Calculated properties

compound & symmetry & system & functional & result & measured \\
\hline
Mg3IrIn3Ge2 & P-62m, #189 & - & r2SCAN meta-GGA & density of states at the Fermi level 0.33 per eV per atom & - \\
TlCuScF6 & C2, #5 & - & r²SCAN+U & E_hull 52 meV per atom; density 4.60 g/cc; SOC-corrected formation energy -2.907 eV/atom & - \\
Li2CuHfO4 & I-4m2, #119 & - & r2SCAN meta-GGA & n-type DOS effective mass 7.1 m0; Nc at room temperature 4.7e+20 cm⁻³; energy separation to the next conduction band of the same spin 3.83 eV; effective hole mass 3.9 m0; m*_DOS,h 5.6 m0; 300 K effective density of valence-band states NV 3.3e+20 cm⁻³ & - \\
Rb2NbCl6 & Fm-3m, #225 & at the lattice parameters of Rb2NbBr6 & DFT (PBEsol) & bulk modulus B 4 GPa & - \\
Cd7SeTe6 & R3m & - & PET-OMAD-S (machine-learned potential) & cell volume per atom 33 Å³/atom & - \\
Ba2MgSbAs & Cmc2_1, #36 & electrons in the conduction band & r²SCAN + spin-orbit coupling & Seebeck coefficient at 600 K and a carrier concentration of 1e+18 cm⁻³ -494 μV/K; Seebeck coefficient at 600 K and a carrier concentration of 1e+19 cm⁻³ -299 μV/K; Seebeck coefficient at 600 K and a carrier concentration of 1e+20 cm⁻³ -132 μV/K; Seebeck coefficient at 600 K and a carrier concentration of 1e+21 cm⁻³ -60 μV/K & - \\
ZrMoO5 & C2/c, #15 & - & r2SCAN meta-GGA & Frohlich constant for electrons 4.85; conduction-band polaron binding energy 270 meV; average energy of the polar longitudinal-optic modes 51 meV & - \\
Mg3N2 & P63/mmc & - & r²SCAN shifted to the HSE06 gap & refractive index perpendicular to the c axis at 589 nm 2.20; index of refraction along c at a wavelength of 589 nm 2.35 & Mg3N2 (Ia-3): refractive index = 2.3 (film, at 886 nm, spectroscopic ellipsometry) \\